Simulation summary

Calculations on Sc₃ZrSn₂ (P4̄m2, No. 115) with HSEsol+SOC yield a calculated band gap of 0.00 eV.

With r2SCAN+rVV10, we obtain for Na₂Bi₂PaSe₆ (C2/m, No. 12) a field gradient Vzz (Na) of 0.195 ×10²¹ V/m², a field gradient's asymmetry (Na) of 0.03, a quadrupole coupling size (Na) of 0.490 MHz, a highest NQR line (Na) of 0.245 MHz, a field gradient Vzz (Bi) of 8.00 ×10²¹ V/m² and a field gradient's asymmetry (Bi) of 0.60.

With r2SCAN+rVV10, we obtain for Ta₂CSe₂ (P3̄m1, No. 164) an elastic constant (C11) of 273 GPa, an elastic constant (C12) of 52.6 GPa, an elastic constant (C13) of 18.4 GPa and an elastic constant (C33) of 73.1 GPa.

Calculations on BeSO4 (I-4) with r2SCAN yield an elastic constant (C11) of 88.9 GPa, an elastic constant (C12) of -21.9 GPa, an elastic constant (C13) of 29.8 GPa, an elastic constant (C33) of 103 GPa, an elastic constant (C44) of 39.4 GPa and an elastic constant (C66) of 35.4 GPa.

Calculations on RhPd₄Ag (Fddd, No. 70) with r2SCAN yield an electrons per atom (filled shells, Rh 4d) of 8.2, a band centre from the Fermi level (filled shells, Rh 4d) of -2.25 eV, an electrons per atom (filled shells, Pd 4d) of 9.3, a band centre from the Fermi level (filled shells, Pd 4d) of -2.49 eV, an electrons per atom (filled shells, Ag 4d) of 9.8 and a band centre from the Fermi level (filled shells, Ag 4d) of -4.33 eV.

With r2SCAN+rVV10, we obtain for Cu₂TeBr₈ (C2/m, No. 12) a calculated layer band gap of 0.52 eV, a calculated layer least direct gap of 0.53 eV and a calculated layer band gap with spin-orbit coupling of 0.49 eV.

Calculations on Hf2Ti3Si4 (P21/c) with r2SCAN yield an energy of formation of -0.91 eV/atom.

With r2SCAN+rVV10, we obtain for Au5SbS4 (Cc) a density of 9.04 g/cm³, an energy above competing phases of 33 meV/atom and a cohesive energy of 3.51 eV/atom.

With r2SCAN+rVV10, we obtain for Ba₇InBi₂O₂ (I4/mmm, No. 139) a sizes of spin moments (with spin-orbit coupling, In) of 0.26 μB.

Calculations on MgScPt (I4mm, No. 107) (at the lattice parameters of MgScNi) with PET-OMat-S (machine-learned potential) yield a lowest optical phonon at the zone centre (negative if imaginary) of 172.2 cm⁻¹.

Calculations on barium monosilicide (Cmcm, No. 63) with r2SCAN with the coupling to phonons yield a Sommerfeld coefficient γ in r2SCAN, with any correction for spin-orbit coupling of 1.44 mJ/(mol K²).

With r2SCAN+rVV10, we obtain for amorphous H₁₀N₇Si₈₃ (density 2.344 g/cm³) (remark: a learned potential made the glass) a harmonic heat capacity (100 K) of 0.291 J/(g K), a harmonic heat capacity (150 K) of 0.459 J/(g K), a harmonic heat capacity (200 K) of 0.590 J/(g K), a harmonic heat capacity (250 K) of 0.685 J/(g K), a harmonic heat capacity (300 K) of 0.753 J/(g K) and a harmonic heat capacity (400 K) of 0.839 J/(g K).

With HSE06, we obtain for Tl2BaPaF8 (I-4m2) a sizes of the largest moments within atomic spheres (Pa) of 0.84 μB.

Calculations on Fr₂KH₃ (Immm, No. 71) with r2SCAN with spin–orbit coupling yield a valence spin splitting of 0.00 meV, a valence spin splitting coefficient α of 0.00 eV Å, a conduction spin splitting of 0.00 meV and a conduction spin splitting coefficient α of 0.00 eV Å.

With r2SCAN, we obtain for CaAu₁₀In (Pmmm, No. 47) an absorption of a small sphere in water (400 to 700 nm) of 24 μm²/μm³ and an absorption of a small sphere in water (700 to 1350 nm) of 4.8 μm²/μm³.

With r2SCAN, we obtain for ordered Cd₀.₂Hg₀.₈S (Imm2, No. 44) (remark: doubtful: the gap is so narrow that the bands may be crossed or inverted) a calculated smallest direct gap of 0.098 eV.

With HSE06, we obtain for SmHgW2O8 (P-1) (remark: 4f levels left out) a calculated least direct gap of 4.14 eV and a calculated band gap with spin-orbit coupling of 3.81 eV.

With rev-vdW-DF2, we obtain for silver molybdate (Fd3̄m, No. 227) an energy of formation of -1.24 eV/atom. As measured, it has a formation enthalpy of -840.9 kJ/mol, or -1.245 eV per atom.

With HSE06, we obtain for Sc₄B₂SbTe (P6̄m2, No. 187) a calculated band gap of 0.00 eV.

Calculations on NiSi(111) (Pnma) on Cu₂SiS₃(010) (Cc) with r2SCAN+rVV10 (remark: this method failed a lab check: work of separation) yield a work of separation of 1.80 J/m².

Calculations on C12H34Gd2N2O26P4 (P-1) with r2SCAN+rVV10 yield an energy above hull of 134 meV/atom, a cohesive energy of 4.64 eV/atom and a density of 2.39 g/cm³.

Calculations on TlCeCr₂O₈ (C2/m, No. 12) with r2SCAN+U yield a nearest neighbours (Cr–O) of 1.60 Å, a nearest neighbours (Ce–O) of 2.38 Å and a nearest neighbours (Tl–O) of 2.85 Å.

Calculations on La₂HfZrGe₂ (C2/m, No. 12) with MACE-MPA-0 (machine-learned potential) yield a volume of 25.5 Å³/atom.

With r2SCAN, we obtain for Ti₆In₂CO (Fm3̄m, No. 225) an electrons per atom (filled shells, C 2p) of 3.4, a band centre from the Fermi level (filled shells, C 2p) of -3.96 eV, an electrons per atom (filled shells, O 2p) of 4.9 and a band centre from the Fermi level (filled shells, O 2p) of -7.75 eV.

Calculations on Ti₃Al(202̄1) (P6₃/mmc) on Si₃Ge(110) (P4̄m2) [diamond structure (100)] with r2SCAN+rVV10 (remark: this method failed a lab check: work of separation) yield a work of separation of 3.01 J/m².

With r2SCAN+U, we obtain for Rb₂U(PO₄)₂ (P3̄, No. 147) a shear modulus of 15.1 GPa, a Young's modulus of 39.3 GPa, a Poisson ratio of 0.30, a density of 4.14 g/cm³, a hydrostatic bulk modulus of 28.0 GPa and a universal anisotropy index of 0.95.

Calculations on Rb₂TeAt₆ (I4/m, No. 87) with r2SCAN yield a calculated smallest direct gap of 1.452 eV.

Calculations on MnAu₅ (Pmmn, No. 59) (FM spin arrangement) with r2SCAN yield a calculated band gap of 0.00 eV.

With r2SCAN+rVV10, we obtain for C12H14O6 (C2221) a hole mass (along a) of 3.8 m_e and a hole mass (along b) of 48 m_e.

With r2SCAN+rVV10, we obtain for PuP2S6 (P42/m) an energy above hull of 0.0 meV/atom, a cohesive energy of 4.06 eV/atom, a density of 3.64 g/cm³ and a formation energy with spin-orbit coupling of -0.819 eV/atom.

With r2SCAN, we obtain for Mo3B2 (P4/mbm) a bulk modulus of 315 GPa.

With r2SCAN, we obtain for cubic rubidium borohydride (F4̄3m, No. 216) a mean electron mass of 0.66 m_e.